r2SCAN+rVV10 predicts that ZrS<sub>2</sub> (space group P6<sub>3</sub>mc, no. 186) (temp. 300 K) has a κ<sub>ph</sub> ∥ a of 15 W/m·K, a κ<sub>L</sub>,b of 15 W/m·K and a lattice part of the thermal conductivity along c of 2.3 W/m·K. As measured, ZrS2 (P-3m1) has a thermal conductivity of 2.22 W/(m K).
the Bethe-Salpeter equation (on r2SCAN's bands) predicts that DyCsS<sub>2</sub> (space group R-3m, no. 166) has a lowest singlet exciton binding energy from the Bethe–Salpeter equation of 0.348 eV, an energy of the lowest singlet exciton relative to the lowest triplet of 93.7 meV, a first bright exciton's oscillator strength in its most strongly absorbed polarisation of 0.6 per nm³, a total oscillator strength f<sub>tot</sub> of the first bright exciton of 0.40 per nm³, an offset above S<sub>1</sub> of the lowest singlet exciton that is not optically dark of 0.000 meV and an energy separation from S<sub>1</sub> to the first bright excitonic state of 0.000 meV.
DFT-r2SCAN gives Eu2GdSbO6 (space group I4/m) a Eu magnetic moment of 6.79 μB and a Gd magnetic moment of 6.83 μB.
DFT-HSE06 predicts that RbGeH<sub>2</sub> (space group C2, no. 5) has a calculated direct gap E<sub>g</sub>^dir of 2.82 eV and a bandgap calculated with spin–orbit coupling (SOC) of 2.72 eV.
r2SCAN+U gives VSnGaO<sub>5</sub> (space group P-1, no. 2) a calculated direct gap E<sub>g</sub>^dir of 1.66 eV.
DFT-r2SCAN predicts that CaMg5Zn2 (space group Immm) has a magnitude of e²qQ/h at the Zn site of 10.3 MHz and a highest NQR transition frequency for Zn of 3.07 MHz.
rVV10 gives Ga<sub>2</sub>Tl<sub>2</sub>S<sub>3</sub>Te (space group P3m1, no. 156) (under 1 GPa) (remark: without LO-TO splitting) a highest-frequency Γ mode without LO–TO splitting of 256 cm^-1.
r2SCAN+rVV10 with HSE06 band edges predicts that Te on the Cd site in zinc-blende CdTe (space group F-43m, no. 216) (growth conditions most conducive to defect formation) has a formation energy at the VBM for charge state +2 of 0.82 eV, a formation energy at the VBM for charge state +1 of 0.97 eV, a formation energy at the VBM for charge state 0 of 1.46 eV, a formation energy at the VBM for charge state -1 of 2.77 eV and a formation energy at the VBM for charge state -2 of 4.10 eV.
SevenNet-l3i5+D3(BJ) (machine-learned potential) predicts that C5Cl3BrOS (space group P21/c) has a lowest zone-centre optic mode frequency (negative when imaginary) of 16.41 cm^-1.
DFT-r2SCAN gives BaSrYTaO6 (space group P21) a r2SCAN-calculated ε<sub>inf</sub> of 4.16.
r2SCAN with HSE06 band edges gives NbCrN on c-BN(110) (remark: this method failed its lab check) a barrier height Φ<sub>Bn</sub> of 3.13 eV and a barrier height Φ<sub>Bp</sub> of 2.66 eV.
DFT-r2SCAN gives AlZn<sub>7</sub>Ag<sub>3</sub> (space group P3m1, no. 156) a partial DOS of Ag 4d states at E<sub>F</sub> per eV and Ag atom of 0.031, a partial DOS of Zn 3d states at E<sub>F</sub> per eV and Zn atom of 0.008 and a partial DOS of Al 3p states at E<sub>F</sub> per eV and Al atom of 0.32.
r2SCAN+rVV10 gives non-crystalline Se-Ge-Sb (21 at.% Ge and 6 at.% Sb, balance Se) (remark: a learned potential made the glass; this method failed its lab check; its conductivities tend to be low) a κ<sub>AF</sub> at 100 K of 0.118 W/m·K, a κ<sub>AF</sub> at 150 K of 0.125 W/m·K, a κ<sub>AF</sub> at 200 K of 0.128 W/m·K, a κ<sub>AF</sub> at 250 K of 0.129 W/m·K, a κ<sub>AF</sub> at 400 K of 0.131 W/m·K and a κ<sub>AF</sub> at 500 K of 0.132 W/m·K.
DFT-r2SCAN gives Pd<sub>9</sub>Mg<sub>2</sub>Y (space group R-3m, no. 166) an yttrium 4d occupation number per atom of 1.7, a centre of gravity of the occupied Y 4d states with respect to the Fermi energy of -2.64 eV, a palladium 4d occupation number per atom of 9.4 and a centre of gravity of the occupied Pd 4d states with respect to the Fermi energy of -2.83 eV.
DFT-r2SCAN gives ilmenite TiMgO<sub>3</sub> an elastic tensor component C<sub>44</sub> of 89.14 GPa, a Poisson's ratio (Voigt–Reuss–Hill average) of 0.274, a polycrystalline longitudinal sound velocity of 8.951 km s⁻¹, a transverse acoustic velocity v<sub>T</sub> in polycrystalline form of 4.992 km s⁻¹ and a Debye temperature from elastic constants of 762.3 K. When it is measured, the longitudinal speed of sound is 8.38 km/s (ilmenite structure, polycrystal), the transverse speed of sound is 4.49 km/s (ilmenite structure, polycrystal) and the Debye temperature is 687 K (from elastic constants, from the density and sound velocities measured by Liebermann).
HSE06+SOC predicts that hole-type charge carriers in AsOF<sub>3</sub> (space group P1, no. 1) has a Seebeck coefficient (1e+18 cm⁻³ doping, 900 K) of 795 μV/K, a Seebeck coefficient (1e+19 cm⁻³ doping, 900 K) of 596 μV/K, a Seebeck coefficient (1e+20 cm⁻³ doping, 900 K) of 398 μV/K and a Seebeck coefficient (1e+21 cm⁻³ doping, 900 K) of 199 μV/K.
DFT-r2SCAN gives ThMn12-type Fe<sub>12</sub>Zr a Bader partial charge averaged over Zr sites of 1.64 e and a Bader partial charge averaged over Fe sites of -0.14 e.
HSE06+SOC predicts that electron carriers in BiSbO<sub>3</sub> (space group Pnnm, no. 58) has a maximum power factor divided by relaxation time at 300 K of 8.7 ×10¹⁰ W/(m K² s), a maximum power factor divided by relaxation time at 600 K of 19 ×10¹⁰ W/(m K² s) and a maximum power factor divided by relaxation time at 900 K of 27 ×10¹⁰ W/(m K² s).
DFT-r2SCAN predicts that a-W-Zr-Al-Cu (28 at.% Zr, 14 at.% Al and 5 at.% Cu, balance W) (remark: a learned potential made the glass; this method failed its lab check) has a thermal conductivity κ at 100 K of 1.84 W/m·K, a thermal conductivity κ at 150 K of 2.62 W/m·K, a thermal conductivity κ at 200 K of 3.38 W/m·K, a thermal conductivity κ at 250 K of 4.12 W/m·K, a thermal conductivity κ at 400 K of 6.37 W/m·K and a thermal conductivity κ at 500 K of 7.89 W/m·K.
r2SCAN+U predicts that Co4Nb2O9 (space group P-3c1) (at 600 K) has a κ<sub>ph</sub> ∥ a of 2.6 W/m·K, a κ<sub>L</sub>,b of 2.6 W/m·K and a lattice part of the thermal conductivity along c of 2.5 W/m·K.
DFT-r2SCAN predicts that SrNi2In (space group P63/mmc) has a stiffness matrix element C<sub>11</sub> of 139 GPa, a stiffness matrix element C<sub>12</sub> of 85.7 GPa, a stiffness matrix element C<sub>13</sub> of 18.5 GPa, a stiffness matrix element C<sub>33</sub> of 86.7 GPa and a stiffness matrix element C<sub>44</sub> of 13.3 GPa.
DFT-PBEsol gives S at the Cl position (1-fold site) in Hg<sub>2</sub>PdRb<sub>2</sub>Cl<sub>8</sub> (space group C2/m, no. 12) (1 out of 16) a ΔE<sub>sub</sub> of 1.77 eV.
r2SCAN+U predicts that Ni<sub>3</sub>K<sub>2</sub>F<sub>8</sub> (space group C2/m, no. 12) has a one-dimensional rms displacement of K atoms at 298 K of 0.125 Å, a one-dimensional rms displacement of Ni atoms at 298 K of 0.097 Å and a one-dimensional rms displacement of F atoms at 298 K of 0.118 Å.
r2SCAN+U gives MoU<sub>3</sub>K<sub>4</sub>O<sub>12</sub> (space group I4/mmm, no. 139) an effective hole mass parallel to the ab plane of 45 mₑ and a hole mass parallel to the c-axis of 37 mₑ.